DFT results

According to r2SCAN, Sc6Ru7Ga16 (space group Fm-3m) has a shear modulus G of 60.9 GPa, an E-modulus of 158 GPa, a Poisson's coefficient ν of 0.30, a D_calc of 7.42 g/cm^3, a bulk modulus under hydrostatic loading of 132 GPa and a universal anisotropy factor AU of 1.9. At the r2SCAN level, a Ge2 Mg1 Tm2(110) slab (space group P4/mbm, #127) (terminated by 2 Mg over Tm) shows a work function of 3.75 eV. At the PBEsol level, Co6Ga5Ge (space group Cmmm) (spins alternating (001) planes) shows an average volume per atom of 11.7 Å³ per atom. At the r2SCAN level, Be1 Cu1 Ga1 Se3 (space group Cm, #8) shows a fixed-lattice dE_VBM/dT at room temperature of 0.05 meV/K, a zero-point shift ΔE_VBM without lattice expansion of 25 meV and a phonon-induced shift of the valence band top at room temperature in a fixed cell of 32 meV. According to LDA, C1 Ge4 Si1 (space group P3m1, #156) (uniaxially strained by +2.25% along [11̄00], zero transverse strain) has a lowest optical-branch frequency at the BZ center (negative for an imaginary mode) of 68.55 cm⁻¹. According to r2SCAN, Ba2MgPd2 (space group C2/m) has a real part of the dielectric function at 633 nm of -0.81 and an imaginary dielectric function ε2(633 nm) of 12. According to SevenNet-l3i5 (machine-learned potential), 15R-SiC (space group R3m) (-1.6% uniaxial strain along [11-20]) has an average volume per atom of 10.4 Å³ per atom. As measured, unstrained SiC (P3m1) has a volume of 10.35 Å³/atom (diffraction). According to r2SCAN, F6 Ge1 Te2 Zn3 (space group C2, #5) has a C44 of 30.7 GPa, a C55 of 20.8 GPa, a C66 of 21.4 GPa, a C15 of 17.3 GPa, a C25 of 3.0 GPa and a C35 of 5.0 GPa. According to r2SCAN shifted to the HSE06 gap + spin-orbit coupling, Br6 Mg1 Pb2 (space group C2/m, #12) has a refractive index at 27° from [001] at a wavelength of 589 nm of 2.32, a n (E ∥ b, λ = 589 nm) of 2.35 and a refractive index at 589 nm for light polarized at 26° to a of 2.39. According to r2SCAN+rVV10, Rb3Pm2HoTe6 (space group C2/m) (remark: 4f levels left out) has a ΔE_hull of 2 meV per atom and a D_calc of 5.42 g/cm^3. According to r2SCAN+rVV10, Br4 Rb2 Sr1 (space group Pbam, #55) has a ΔE_hull of 12 meV per atom, an atomisation energy per atom of 3.54 eV atom⁻¹ and a D_calc of 3.58 g/cm^3. According to r2SCAN+rVV10, the 189Os Mössbauer parameters of CoOs(NH₃)₆(SCN)₆ (space group P1̄, #2) has a δ(Os) relative to the ¹⁸⁹Ir source of 1.03 mm/s. According to r2SCAN+rVV10, Se1 Te1 Ti1 (space group C2/m, #12) has a partial DOS of Ti 3d states at EF per eV and Ti atom of 0.57, a partial DOS of Te 5s states at EF per eV and Te atom of 0.005, a partial DOS of Te 5p states at EF per eV and Te atom of 0.11 and a partial DOS of Se 4p states at EF per eV and Se atom of 0.075. At the r2SCAN level, Fe1 Pd6 Sc1 (space group Fm3̄m, #225) shows a bare plasma frequency ωpl of 4.51 eV, a vF,rms of 5.04 ×10⁵ m/s, a ρλ of 14.5 ×10⁻¹⁶ Ω m² and a current spin polarization of 35 %. At the r2SCAN+U level, Mg6 Mn1 O8 Zn1 (space group P4/mmm, #123) shows a bulk modulus divided by modulus of rigidity of 1.48, a speed of longitudinal sound waves of 8.65 km s⁻¹, a speed of sound (transverse waves) of 5.15 km s⁻¹, an average speed of sound of 5.71 km s⁻¹, a ΘD of 799 K and a κL,min of 2.3 W/mK. At the r2SCAN level, Ge1 Mo5 V6 (space group Immm, #71) shows a partial DOS of V 3d states at EF per eV and V atom of 0.68, a partial DOS of Mo 4d states at EF per eV and Mo atom of 0.35, a partial DOS of Ge 4s states at EF per eV and Ge atom of 0.037 and a partial DOS of Ge 4p states at EF per eV and Ge atom of 0.20. At the r2SCAN+U level, NiInO3 (space group R3c) shows a shear modulus G of 68.0 GPa, an E-modulus of 179 GPa, a Poisson's coefficient ν of 0.32, a D_calc of 6.92 g/cm^3, a bulk modulus under hydrostatic loading of 158 GPa and a universal anisotropy factor AU of 0.16. At the HSE06 level, YOF (space group F-43m) (on the lattice of LaOF) shows a calculated band gap of 6.18 eV. In experiments on unstrained YOF (R-3m), the band gap is 7.2 eV (powder). At the r2SCAN level, an isolated Co solute atom in Ni3 Sn4 (space group C2/m, #12) (remark: it replaces Ni) shows an enthalpy of dissolution per solute atom at saturation of 0.24 eV and a volume change of -0.8 Å³ per solute atom. According to r2SCAN, the V_Bi (q = 0) defect in orthorhombic bismuth metasilicate (space group Cmc2₁, #36) has a vacancy-induced change in total magnetic moment of 1 μ_B. According to r2SCAN+rVV10 with HSE06 band edges, Fm-3m LiF(100) on P-4m2 AlGaAs2(001) [zincblende (100)] has a valence-band edge of the film above that of the substrate of -5.68 eV and a conduction-band edge of the film above that of the substrate of 4.42 eV. At the r2SCAN level, Al4 Au8 Sr1 (space group I4/mmm, #139) shows a lightness (L*) of 87, a CIE a* of -1, a yellowness (b*) of 5 and a CIELAB chroma C* of 5. According to LAK, Cd1 Mg2 O3 (space group P4₂/mmc, #131) (in the Mg₂ZnO₃ lattice) has a calculated band gap of 1.64 eV. At the r2SCAN level, Hf1 Mg2 Sn1 (space group P4/mmm, #123) shows an average atomic basin volume of magnesium from Bader analysis of 7.0 Å³, an average atomic basin volume of hafnium from Bader analysis of 30.9 Å³ and an average atomic basin volume of tin from Bader analysis of 38.6 Å³. According to r2SCAN, Mn5 Mo1 Ta6 (space group Cmmm, #65) has an average volume per atom of 14.6 Å³ per atom. According to PBEsol, BaCaBO3F (space group P-6) has a bulk modulus B of 78 GPa. According to r2SCAN, HgMoO₄ (mercury(II) molybdate) (space group C2/c, #15) (evaluated at temperature T = 600 K) has a lattice thermal conductivity along the a axis of 2.3 W/mK, a κL along b of 0.93 W/mK and a lattice thermal conductivity along [001] of 1.9 W/mK. At the r2SCAN level, Rh1 S4 V2 (space group C2/m, #12) shows a calculated band gap of 0.00 eV. At the PBEsol level, shcherbinaite (vanadium(V) oxide) shows a calculated band gap of 1.82 eV. Experiment gives V2O5 (Pmmn) a band gap of 2.1 eV. According to r2SCAN+U, Mn1 O4 V2 (space group P2₁/c, #14) has a ΔE_hull of 67 meV per atom and a D_calc of 5.20 g/cm^3. Measurements on Mn1 O4 V2 (cubic spinel, Fd-3m) find a density of 4.7 g/cm³ (pycnometry). According to PET-MAD-S 1.6 (machine-learned potential), Sn4Cd4SeSTe6 (space group P-1) has an E_form of -0.38 eV atom⁻¹. At the HSE06 level, Mn5(AsO4)3Cl (space group P63/m) shows a calculated band gap of 3.49 eV.